We ran r²SCAN on CaLaGa3OS6 (P2_1) and found that its high-frequency dielectric constant is 5.08, its lattice contribution to the permittivity ε_latt is 5.85, its optical index n is 2.25, its birefringence Δn is 0.079, its reflectance in the transparent region below the gap is 0.148 and its electronic contribution to the polarizability is 36.3 Å³ per formula unit. We ran r²SCAN on DyZnGa (P6_3/mmc) and found that its optical reflectivity R at 450 nm is 37 %, its optical reflectivity R at 550 nm is 44 %, its optical reflectivity R at 633 nm is 56 % and its optical reflectivity R at 650 nm is 57 %. We ran vdW-DF-cx on BaAg2SnS4 (I222) and found that its unit cell dimension a is 6.813 angstrom, its lattice parameter b is 7.136 angstrom and its length of lattice vector c is 8.021 angstrom. In the lab, BaAg2SnS4 (I222) shows a = 6.885, b = 7.122, c = 8.136 Å (single crystal, single-crystal X-ray diffraction, on the paper's own axes). When a disordered solid solution of Cu2ZnSi0.875Sn0.125S4 (Pmn2_1) is calculated with HSE, the band gap from the valence band maximum to the conduction band edge near k = (0, 0, 0.4) is 2.89 eV. We ran r²SCAN on Ti2BC (Cmcm) and found that its Ti 3d orbital occupancy per atom is 2.8, its occupied Ti 3d band centre relative to E_F is -2.56 eV, its B 2p orbital occupancy per atom is 2.7, its C 2p orbital occupancy per atom is 3.4 and its occupied C 2p band centre relative to E_F is -3.13 eV. When KN3H (P1) is calculated with HSE06, of the electrons alone, at long wavelengths, the optical index n is 1.456 and the birefringence Δn is 0.288. When Ag3AuF6 (P2_1/c) is calculated with r²SCAN, the E above hull is 49 meV/atom, the atomization energy per atom is 2.92 eV per atom, the mass density is 7.04 g/cc and the energy of formation including the spin-orbit interaction is -1.197 eV per atom. We ran r²SCAN on the Ge_Pd + Pd_Ge antisite pair in CaPd2Ge2 (I4/mmm) (charge: 0) and found that its E_f (close antisite pair) is 1.20 eV. We ran r²SCAN+U on Sr3MnSb2O9 (P-3m1) (remark: has imaginary modes; without LO-TO splitting) and found that its ω_max(Γ) is 752 cm-1. When InAl4P2Sb3 (Cm) is calculated with HSE, the volume is 26.3 Å^3/atom. When CsTlZn2Sb2 (P-3m1) is calculated with r²SCAN, the electron effective mass is 0.24 m0. We ran r²SCAN on La4PtAg3 (P4/mmm) and found that its average Bader charge of La is 1.37 e, its average Bader charge of Pt is -1.73 e and its average Bader charge of Ag is -1.25 e.